First-principles data

| Crystal | Symmetry | Case | Method | Result | expt. |
|---|---|---|---|---|---|
| AgMnF4 | P21/c | - | r2SCAN+U | vibrational entropy (50 K) 24.6 J/(mol K); vibrational entropy (100 K) 62.4 J/(mol K); vibrational entropy (200 K) 127.2 J/(mol K); vibrational entropy (298 K) 175.8 J/(mol K); vibrational entropy (600 K) 272.4 J/(mol K); vibrational entropy (1000 K) 346.8 J/(mol K) | - |
| tetragonal YTiIr₂Ga | I-4m2, #119 | - | r²SCAN | energy above hull 58 meV/atom; cohesive energy 6.07 eV/atom; states at Fermi level 0.61 per eV per atom; unenhanced Sommerfeld coefficient 7.25 mJ/(mol K²); density 10.7 g/cm³; formation energy with spin-orbit coupling -0.885 eV/atom | - |
| ScMgNi | I4mm | - | r²SCAN | energy above hull 92 meV/atom; cohesive energy 3.69 eV/atom; states at Fermi level 0.56 per eV per atom; unenhanced Sommerfeld coefficient 3.96 mJ/(mol K²); density 3.96 g/cm³ | - |
| Pd7InBi2As2 | C2/m | - | r²SCAN | energy above hull 76 meV/atom; cohesive energy 3.80 eV/atom; states at Fermi level 0.42 per eV per atom; unenhanced Sommerfeld coefficient 11.8 mJ/(mol K²); density 10.26 g/cm³; formation energy with spin-orbit coupling -0.339 eV/atom | - |
| BaSrInO3Cl | P4/nmm | - | a learned potential, harmonic, at constant volume, on a structure that the potential relaxed and DFT didn't | harmonic heat capacity at 298 K by a learned potential 152.6 J/(mol K) | - |
| tetragonal Sc₂Zr₂SbAs | I4mm, #107 | - | r²SCAN | energy above hull 61 meV/atom; cohesive energy 5.07 eV/atom; states at Fermi level 0.98 per eV per atom; unenhanced Sommerfeld coefficient 13.80 mJ/(mol K²); density 6.05 g/cm³; formation energy with spin-orbit coupling -0.927 eV/atom | - |
| orthorhombic V₆Mo₅Si | Immm, #71 | - | r²SCAN | energy above hull 53 meV/atom; cohesive energy 5.28 eV/atom; states at Fermi level 0.60 per eV per atom; unenhanced Sommerfeld coefficient 17.2 mJ/(mol K²); density 8.00 g/cm³ | - |
| tetragonal Y₂MnGa₈ | P4/mmm, #123 | - | r²SCAN | energy above hull 47 meV/atom; cohesive energy 3.55 eV/atom; states at Fermi level 0.32 per eV per atom; unenhanced Sommerfeld coefficient 8.2 mJ/(mol K²); density 6.46 g/cm³ | - |
| cubic TmRhTe | F-43m, #216 | element: Te | r2SCAN+rVV10, harmonic, at constant volume | harmonic heat capacity at 298 K by r2SCAN 72.3 J/(mol K) | - |
| cubic Ca₄HfAs₄ | P-43n, #218 | - | PET-MAD, harmonic, on a structure that the potential relaxed and DFT didn't | ratio of the lowest phonon gap's upper edge to its lower (1 if there is no gap) by a learned potential 1.13; zero-point energy by a learned potential 27.0 meV per atom; vibrational entropy at 298 K by a learned potential 334.8 J/(mol K) | - |
| tetragonal La₂ZrIr₃Ge₄ | P-4m2, #115 | - | r²SCAN | energy above hull 82 meV/atom; cohesive energy 5.90 eV/atom; states at Fermi level 0.58 per eV per atom; unenhanced Sommerfeld coefficient 13.7 mJ/(mol K²); density 10.34 g/cm³; formation energy with spin-orbit coupling -0.850 eV/atom | - |
| orthorhombic Y₂Ni₂Ga₇Ge | Amm2, #38 | double counting: fixed, bands: pbesol, kelvin: 600 | PBEsol+DMFT at 600 K with a fixed double counting | magnetic ions' share of the states at the poorer edge of the gap by DMFT, taken as 0 if there is no gap or a wide band sets it 0.00 %; electronic heat capacity coefficient by DMFT 8.3 mJ/(mol K²) | - |
| β-iron disilicide (FeSi2) | - | - | r²SCAN | isochoric heat capacity (50 K) 2.4 J/(mol K); isochoric heat capacity (100 K) 17.7 J/(mol K); isochoric heat capacity (200 K) 46.8 J/(mol K); isochoric heat capacity (298 K) 59.7 J/(mol K); isochoric heat capacity (600 K) 70.5 J/(mol K); isochoric heat capacity (1000 K) 73.2 J/(mol K) | heat capacity = 15.79 cal/(mol K) (β-lebeauite, 298 K) |
| AuCrSe4 | P2/m | - | r²SCAN | isochoric heat capacity (50 K) 48.0 J/(mol K); isochoric heat capacity (100 K) 97.8 J/(mol K); isochoric heat capacity (200 K) 132.6 J/(mol K); isochoric heat capacity (298 K) 141.6 J/(mol K); isochoric heat capacity (600 K) 147.6 J/(mol K); isochoric heat capacity (1000 K) 148.8 J/(mol K) | - |
| trigonal ZrTiSbP | P-3m1, #164 | - | r²SCAN | energy above hull 14 meV/atom; cohesive energy 5.21 eV/atom; states at Fermi level 0.30 per eV per atom; unenhanced Sommerfeld coefficient 2.88 mJ/(mol K²); density 6.16 g/cm³; formation energy with spin-orbit coupling -1.139 eV/atom | - |
| cubic Ti₈CN₇ | Fm-3m, #225 | - | r²SCAN | heat capacity at constant pressure at 300 K 304 J/(mol K); specific heat at 300 K 0.616 J/(g K); electrons part of heat capacity 5 J/(mol K) | - |
| cubic Sc₆Co₇Al₁₆ | Fm-3m, #225 | - | r²SCAN | energy above hull 0.0 meV/atom; cohesive energy 4.50 eV/atom; states at Fermi level 0.37 per eV per atom; unenhanced Sommerfeld coefficient 25.5 mJ/(mol K²); density 4.30 g/cm³ | - |
| anti-CdI2-type dititanium monoxide (Ti2O) | - | +1% uniaxial strain along [0001], other dimensions held | PBEsol+DMFT | electronic heat capacity coefficient γ 3.048 mJ/(mol K²) | - |
| hexagonal Ta₂MnAl₃ | P6₃/mmc, #194 | - | r²SCAN | energy above hull 0.0 meV/atom; cohesive energy 5.35 eV/atom; states at Fermi level 0.47 per eV per atom; unenhanced Sommerfeld coefficient 6.60 mJ/(mol K²); density 9.05 g/cm³; formation energy with spin-orbit coupling -0.365 eV/atom | - |
| trigonal V₂TiS₄Se₂ | P3m1, #156 | - | PBEsol+DMFT | electronic heat capacity coefficient γ 27.315 mJ/(mol K²) | - |
| orthorhombic SrIrPtAl₅ | Imm2, #44 | - | r²SCAN | energy above hull 32 meV/atom; cohesive energy 4.88 eV/atom; states at Fermi level 0.39 per eV per atom; unenhanced Sommerfeld coefficient 7.36 mJ/(mol K²); density 6.66 g/cm³; formation energy with spin-orbit coupling -0.805 eV/atom | - |
| monoclinic InGa₄Sn₂ | C2/c, #15 | - | r²SCAN | energy above hull 90 meV/atom; cohesive energy 2.81 eV/atom; states at Fermi level 0.28 per eV per atom; unenhanced Sommerfeld coefficient 4.62 mJ/(mol K²); density 6.31 g/cm³; formation energy with spin-orbit coupling 0.091 eV/atom | - |
| cubic Ti₃Ru | Fm-3m, #225 | - | PBEsol+DMFT | electronic heat capacity coefficient γ 24.368 mJ/(mol K²) | - |
| tetragonal Ca₂YW₂O₈(AsO₄) | I4₁/a, #88 | - | r²SCAN | volume at 300 K 12.65 Å³/atom; density at 300 K 5.86 g/cm³; static bulk modulus 110 GPa; bulk modulus at 0 K 107 GPa; bulk modulus at 300 K 103 GPa; heat capacity at constant pressure at 300 K 338 J/(mol K) | volume = 12.41 Å³/atom (293 K, diffraction), density = 5.95 g/cm³ (paraniite-(Y), single crystal, calculated from X-ray cell) |